Formula  Symmetry  Case  Method  Remark  Result  expt.
orthorhombic Co3 Pt1  Pmm2, No. 25  -  r²SCAN  -  real part of the dielectric constant at a wavelength of 633 nm -12; imaginary dielectric function ε2(633 nm) 36  -
NaZnInCl4  P21/m  -  r2SCAN+rVV10  -  calculated smallest direct band-gap energy Eg,dir 4.08 eV  -
CsSbS2  P21/c  (102) surface  r²SCAN  -  surface energy per unit area 0.18 J m⁻²  -
orthorhombic Ba1 Cu3 O4  Cmmm, No. 65  uniaxial [001] strain of +2.25%  PBEsol  doubtful  maximum local spin moment 0.173 μB; elastic strain energy 1.017 meV atom⁻¹  -
Hf5Ge3(0001) [P63/mcm]/ZnSe(111)B [F-43m], coincidence cell 3  -  -  r2SCAN+rVV10  this method failed a lab check: work of separation  W_sep 2.45 J m⁻²  -
tetragonal B1 Ba1 Ir2 Zn2  P4/mmm, No. 123  -  r²SCAN  -  resistivity–mean free path product along the worst axis 20.0 ×10⁻¹⁶ Ω m²  -
K2SrCd2S4  C2/m  -  r2SCAN+rVV10  -  number of electrons in occupied 3p states per K atom 6.0; DOS-weighted average of E − E_VBM over occupied K 3p states -13.34 eV; number of electrons in occupied 4d states per Cd atom 10; DOS-weighted average of E − E_VBM over occupied Cd 4d states -8.02 eV; number of electrons in occupied 3p states per S atom 5.3; DOS-weighted average of E − E_VBM over occupied S 3p states -1.64 eV  -
trigonal Mg2 Pb1 Se2 Te1  P3m1, No. 156  -  r²SCAN  -  average volume per atom 25.2 Å^3/atom  -
rhombohedral Ca1 Hg1 O2  R-3m, No. 166  -  HSE06  -  calculated bandgap energy 3.90 eV  -
orthorhombic Ge4 Hf3 Ru4  Immm, No. 71  at the lattice parameters of Hf3Ni4Ge4  rSCAN  -  calculated bandgap energy 0.00 eV  -
tetragonal Al2 Mg1 Rh4 Sc1  P4/mmm, No. 123  -  r²SCAN  -  high-energy cut-off of the phonon spectrum 48 meV  -
trigonal Mg2 S3 Sr1  P-3m1, No. 164  Cl(S) center, site multiplicity 1, Wyckoff letter b, coordinates 0, 0, 0.5  r2SCAN with HSE06 band edges  -  (+/0) CTL above the VBM 3.50 eV; (+/0) CTL below the CBM 0.03 eV  -
tetragonal Ga2 S4 Zn1  P-42m, No. 111  -  r²SCAN  -  average volume per atom 20.7 Å^3/atom  -
tetragonal Ge1 P2 Zn1  I-42d, No. 122  -  dielectric-dependent hybrid r2SCAN  -  calculated energy gap including spin-orbit interaction 1.90 eV  band gap = 2.0 eV (single crystal, absorption edge and electroreflectance)
rhombohedral F3 Na1  R-3m, No. 166  -  PET-MAD-S 1.6 (machine-learned potential)  -  lowest q = 0 optical phonon frequency ν_opt (minus sign if imaginary) 54.66 1/cm  -
monoclinic Cr2 O7 Zn1  P21, No. 4  -  r²SCAN  -  electronic part of the relative permittivity (εel) 3.33; phonon contribution to the static permittivity 3.29; optical refractive index 1.82; birefringence δ 0.202; below-bandgap Fresnel reflectance 0.085; electronic polarizability volume 16.7 Å³ per formula unit  -